- Li₂Lu₂Y₄N₇ [R3̄m, No. 166]: a learned potential, harmonic, at constant volume, without any electrons' part, on a structure that the potential relaxed and DFT didn't harmonic phonon heat capacity at 298 K calculated with a machine-learned potential 302 J/(mol K)
- CaGeO₃ [Pbca, No. 61]: a learned potential, harmonic, at constant volume, without any electrons' part, on a structure that the potential relaxed and DFT didn't harmonic phonon heat capacity at 298 K calculated with a machine-learned potential 92.0 J/(mol K)
- BaZnPtTe3 [Cmc21]: PET-MAD, harmonic, at constant volume, on a structure that the potential relaxed and DFT didn't harmonic phonon heat capacity at 298 K calculated with a machine-learned potential 145.8 J/(mol K)
- Pt3S2 [Pmmm]: PET-MAD, harmonic, at constant volume, on a structure that the potential relaxed and DFT didn't harmonic phonon heat capacity at 298 K calculated with a machine-learned potential 111.0 J/(mol K)
- LiGaSe2 [I-42d], element: Se: a learned potential, harmonic, at constant volume, without any electrons' part, on a structure that the potential relaxed and DFT didn't harmonic phonon heat capacity at 298 K calculated with a machine-learned potential 90.0 J/(mol K) [experiment: LiGaSe2 (Pna21): heat capacity 96.2 J/(mol K) (295 K, calorimetry)]
- Zn₂V₂O₇ [P1̄, No. 2]: a learned potential, harmonic, at constant volume, without any electrons' part, on a structure that the potential relaxed and DFT didn't harmonic phonon heat capacity at 298 K calculated with a machine-learned potential 204 J/(mol K)
- In₂Hf₂(Se₂)(P₂Se₆)Se₄ [P1̄, No. 2]: PET-MAD, harmonic, at constant volume, on a structure that the potential relaxed and DFT didn't harmonic phonon heat capacity at 298 K calculated with a machine-learned potential 423 J/(mol K)
- MnHf₂O₅ [Cmcm, No. 63]: PET-OMat, harmonic, at constant volume, on a structure that the potential relaxed and DFT didn't harmonic phonon heat capacity at 298 K calculated with a machine-learned potential 157.6 J/(mol K)
- LiSrAsO₄ [P6₃, No. 173]: a learned potential, harmonic, at constant volume, on a structure that the potential relaxed and DFT didn't harmonic phonon heat capacity at 298 K calculated with a machine-learned potential 128.8 J/(mol K)
- YPtCrO₅ [P2₁2₁2₁, No. 19]: PET-OMat, harmonic, at constant volume, on a structure that the potential relaxed and DFT didn't harmonic phonon heat capacity at 298 K calculated with a machine-learned potential 150.4 J/(mol K)
- GdAlO₃ [R3̄c, No. 167]: a learned potential, harmonic, at constant volume, without any electrons' part, on a structure that the potential relaxed and DFT didn't harmonic phonon heat capacity at 298 K calculated with a machine-learned potential 90.5 J/(mol K)
- TlI [Fm-3m]: a learned potential, harmonic, at constant volume, without any electrons' part, on a structure that the potential relaxed and DFT didn't harmonic phonon heat capacity at 298 K calculated with a machine-learned potential 49.6 J/(mol K) [experiment: TlI (Cmcm): heat capacity 52.5 J/(mol K) (298.15 K)]
- BaPt₅In₂ [Pnnm, No. 58]: PET-MAD, harmonic, at constant volume, on a structure that the potential relaxed and DFT didn't harmonic phonon heat capacity at 298 K calculated with a machine-learned potential 195.2 J/(mol K)
- ScGaO [P3̄, No. 147]: PET-MAD, harmonic, at constant volume, on a structure that the potential relaxed and DFT didn't harmonic phonon heat capacity at 298 K calculated with a machine-learned potential 63.9 J/(mol K)
- Pd₃B₂ [Pmn2₁, No. 31]: PET-MAD, harmonic, at constant volume, on a structure that the potential relaxed and DFT didn't harmonic phonon heat capacity at 298 K calculated with a machine-learned potential 102.0 J/(mol K)
- Cu2ZnGe2 [P3m1]: PET-MAD, harmonic, at constant volume, on a structure that the potential relaxed and DFT didn't harmonic phonon heat capacity at 298 K calculated with a machine-learned potential 117.5 J/(mol K)